DFT results

Formula  Symmetry  System  Theory  Remark  Result  experiment
B2 TiRe  -  -  r2SCAN  -  atomic volume 14.9 Å³/atom  volume = 15.16 Å³/atom (diffraction)
TaSi  P2/c  -  r2SCAN  -  ρ_calc 11.34 g/cc; formation energy ΔE_cp relative to the most competing phases 97 meV/atom; energy of cohesion 6.79 eV/atom; N(E_F) 0.44 per eV per atom  -
Cs4Hg3Br10  I4/mmm  -  r2SCAN+rVV10  -  R(450 nm) 15 %; R(550 nm) 16 %; R(633 nm) 15 %; R(650 nm) 14 %  -
NiVSe4  P2/m  -  r2SCAN+rVV10  -  magnetization 0.13 T; spin polarisation P(E_F) 41 %  -
NdCuTe2  P21/c  (001) surface  r2SCAN+rVV10  -  surface formation energy 0.59 J/m^2  -
Sc2RuPt  P4/mmm  -  r2SCAN  -  D(E_F) with spin-orbit interaction 0.27 per eV per atom; cohesive energy including spin-orbit coupling 5.84 eV/atom  -
diamond cubic Si  Fd-3m  Bi on Si's site next to Se on Si's site  r2SCAN  -  E_b (energy released on pairing) for Bi_Si[1+] + Se_Si[0] ⇌ (Bi_Si-Se_Si)[1+] 0.78 eV  -
C4H6N6O  Cc  -  r2SCAN+rVV10  -  atomic volume 9.1 Å³/atom  volume = 9.79 Å³/atom (296 K, diffraction)
ScRuZn4  F-43m  -  r2SCAN  -  atomic volume 14.3 Å³/atom  -
amorphous Si79B10N11 (ρ = 2.330 g/cm³)  -  -  r2SCAN+rVV10  a learned potential made the glass; this method failed its lab check; its conductivities tend to be low  Allen-Feldman thermal conductivity at 300 K 0.756 W/mK; thermal diffusivity D at T = 300 K 0.431 mm²/s  -
K3AuGe4  Pmmn  -  HSE06 + spin-orbit coupling  -  intrinsic conductivity per unit relaxation time (σ/τ) at T = 600 K 0.00022 ×10¹⁸ per Ω m s; intrinsic conductivity per unit relaxation time (σ/τ) at T = 900 K 0.015 ×10¹⁸ per Ω m s  -
NaAlBiH  P63mc  -  r2SCAN  -  lowest optical phonon frequency at Γ (imaginary shown as negative) 32.09 1/cm  -
CsReO2Cl4  P21/c  -  r2SCAN  -  bulk-to-shear modulus ratio 2.15; longitudinal sound velocity 1.92 km s⁻¹; transverse speed of sound 1.03 km s⁻¹; Debye-averaged speed of sound 1.15 km s⁻¹; Debye characteristic temperature 115 K; minimum lattice thermal conductivity κ_min 0.25 W/mK  -
Y4Ni2Zn3  P2/m  -  r2SCAN  -  hyperbolic spectral bandwidth Δ(ħω) 0.00 eV; mean imaginary part of the interband dielectric function from 800 to 2500 nm 38  -
K3La2YSe6  C2/m  -  HSE06  -  calculated VBM–CBM gap 2.92 eV  -
ZrCu2Ni2Ga  Imm2  -  PBEsol  -  lowest optical phonon frequency at Γ (imaginary shown as negative) 68.90 1/cm  -